orthorhombic Y4Pt3Cu (Pmm2) by r2SCAN meta-GGA → shear modulus 31.3 GPa, Young's modulus 85.0 GPa, Poisson ratio 0.36, density 9.45 g/cm³, hydrostatic bulk modulus 98.0 GPa, universal anisotropy index 0.40
orthorhombic La2Sn3Bi3 (Pmmm) by r2SCAN+rVV10 → field gradient Vzz (La) 2.40 ×10²¹ V/m², field gradient's asymmetry (La) 0.38, quadrupole coupling size (La) 12.0 MHz, highest NQR line (La) 2.53 MHz
hexagonal C3H3InO6 (P63), Cl(O) defect, 6c position, (x, y, z) = (0.02, 0.58, 0.76), μi fixed by equilibrium with the crystal's decomposition products by r2SCAN+rVV10 with HSE06 band edges (remark: further charges may be stable) → formation energy with Fermi level in mid gap 2.50 eV
CrBr2 (C2/m) by r2SCAN+U+rVV10 shifted to the HSE06 gap → refractive index at long wavelengths 1.94, electronic permittivity 3.75, refractive index at 589 nm 1.98, birefringence at long wavelengths 0.165, birefringence at 589 nm 0.185, Abbe number 26
MoO3-II (P21/m), [100]–[010] shear strain: +4.5% by r2SCAN meta-GGA → hole mass (harmonic mean over directions) 1.762 m_e, median energy of the optical transitions 5.869 eV
tetragonal BaAg4In2 (I4/mcm) by r2SCAN meta-GGA → permittivity at 633 nm (ε1) -1.8, permittivity at 633 nm (ε2) 13
trigonal CuZnSe2 (P3m1) by r2SCAN meta-GGA → quadrupole coupling size (Zn) 0.584 MHz, highest NQR line (Zn) 0.175 MHz
NiAlCr4S8 (F-43m) by r2SCAN and HSE06 → strongest infrared line 421 cm-1, strongest infrared line's intensity 2112 km/mol, total infrared intensity 3970 km/mol, highest polar longitudinal frequency 445 cm-1
monoclinic ordered In0.75Ga0.25N (Cm), N(Ga) defect by DD-RSH-CAM → transition level above valence band (+2/+1) 0.95 eV, transition level below conduction band (+2/+1) 0.03 eV, transition level above valence band (+1/0) 0.98 eV, transition level below conduction band (+1/0) 0.00 eV
orthorhombic MgCrO4 (Cmcm), Li(Mg) defect by r2SCAN with HSE06 band edges (remark: further charges may be stable) → unpaired electrons (charge 0) 1, unpaired electrons (charge -1) 0.00
tetragonal Ba7SrTi8O24 (I4mm), conduction electrons by r2SCAN+SOC → Seebeck coefficient at 300 K (doping 1e+18 per cm³) -533 μV/K, Seebeck coefficient at 300 K (doping 1e+19 per cm³) -337 μV/K, Seebeck coefficient at 300 K (doping 1e+20 per cm³) -159 μV/K, Seebeck coefficient at 300 K (doping 1e+21 per cm³) -35 μV/K
orthorhombic C19H20O (Cmc21) by r2SCAN+rVV10 → electron density of states mass 17 m_e, effective density of conduction states at 300 K 1.7e+21 per cm³, distance to the next conduction band 0.00 eV, hole density of states mass 27 m_e, effective density of valence states at 300 K 3.5e+21 per cm³, distance to the next valence band 0.00 eV
KInBr3 (P-3) by r2SCAN+rVV10 and r2SCAN → strongest infrared line 186 cm-1, strongest infrared line's intensity 108 km/mol, total infrared intensity 459 km/mol, highest polar longitudinal frequency 243 cm-1
rhombohedral FrOsF6 (R-3m), +2% (10-10) biaxial strain, out-of-plane dimension fixed by r2SCAN meta-GGA → lowest optical phonon at the zone centre (negative if imaginary) -26.88 cm⁻¹
orthorhombic LiB(OH)4 (Pbca) by r2SCAN shifted to the HSE06 gap → refractive index at long wavelengths 1.50, electronic permittivity 2.26, refractive index at 589 nm 1.51, birefringence at long wavelengths 0.030, birefringence at 589 nm 0.031, Abbe number 92
hexagonal ErNiAl (P-62m) by r2SCAN meta-GGA → mean Bader basin volume (Er) 15.8 Å³, mean Bader basin volume (Ni) 22.7 Å³, mean Bader basin volume (Al) 13.8 Å³
BaO(100)/Ca4P2O(001) by r2SCAN+rVV10 with HSE06 band edges → valence offset (film less substrate) -2.18 eV, conduction offset (film less substrate) -0.987 eV
BaSrTaN3 (C2/c) by r2SCAN meta-GGA → quadrupole coupling size (Sr) 55.3 MHz, highest NQR line (Sr) 8.87 MHz, field gradient Vzz (Ta) -12.8 ×10²¹ V/m², field gradient's asymmetry (Ta) 0.74, quadrupole coupling size (Ta) 981 MHz, highest NQR line (Ta) 198 MHz
monoclinic Ba8Au5 (C2/m) by r2SCAN meta-GGA → states at the Fermi level per eV per atom of its element (Ba 5d) 0.82, states at the Fermi level per eV per atom of its element (Au 5d) 0.023
tetragonal HfIr4Zn2Ga (P4/mmm) by r2SCAN meta-GGA → theoretical band gap with spin-orbit coupling 0.00 eV
tetragonal Sc2MgCu2 (P4/mbm) by r2SCAN meta-GGA → volume 18.2 Å³/atom
C12H26N8O10Pt (P-1) by r2SCAN+rVV10 → elastic constant (C11) 43.0 GPa, elastic constant (C12) 15.4 GPa, elastic constant (C13) 13.8 GPa, elastic constant (C22) 25.9 GPa, elastic constant (C23) 9.5 GPa, elastic constant (C33) 20.5 GPa
argyrodite Ag8GeS6, S(Ge) defect by r2SCAN with HSE06 band edges (remark: further charges may be stable) → transition level above valence band (+2/+1) 0.37 eV, transition level below conduction band (+2/+1) 1.17 eV, transition level above valence band (+1/0) 0.60 eV, transition level below conduction band (+1/0) 0.93 eV
CaMg2N2 (P-3m1) by r2SCAN meta-GGA → theoretical least direct gap 2.80 eV; vs experimental value: band gap = 3.2 eV (trigonal P-3m1, powder, 300 K, diffuse reflectance)
bilayer CaPSe3 by r2SCAN+rVV10 → normal stiffness 37.6 GPa/nm, shear stiffness 13.8 GPa/nm, gap between the layers' outermost nuclei 3.222 Å
alpha-Bi2Te3, evaluated at temperature T = 300 K by r2SCAN+rVV10 → lattice thermal conductivity (a) 2.2 W/(m K), lattice thermal conductivity (b) 2.2 W/(m K), lattice thermal conductivity (c) 0.74 W/(m K); vs experimental value: thermal conductivity = 0.015 W/(cm K) (in the basal plane, 298 K), thermal conductivity = 0.007 W/(cm K) (along c, 298 K)
trigonal CaMg5As4 (P-3m1) by r2SCAN meta-GGA → volume 22.2 Å³/atom
monoclinic BiCuO2 (C2/m) by r2SCAN meta-GGA → mean Bader charge (Bi) 1.88 e, mean Bader charge (Cu) 0.59 e, mean Bader charge (O) -1.24 e
tetragonal LaCu2Al2 (I4/mmm) by r2SCAN meta-GGA → resistivity times mean free path along worst axis 17.8 ×10⁻¹⁶ Ω m²
orthorhombic SrZrO3 (Pnma), r2SCAN-optimized structure by G0W0 from r2SCAN → theoretical band gap 5.89 eV
cubic FeNiIrGa (F-43m) by r2SCAN meta-GGA → theoretical band gap 0.00 eV
tetragonal Ag2BeGeO4 (I-4) by r2SCAN meta-GGA → isochoric specific heat at 298 K 0.413 J/(g K)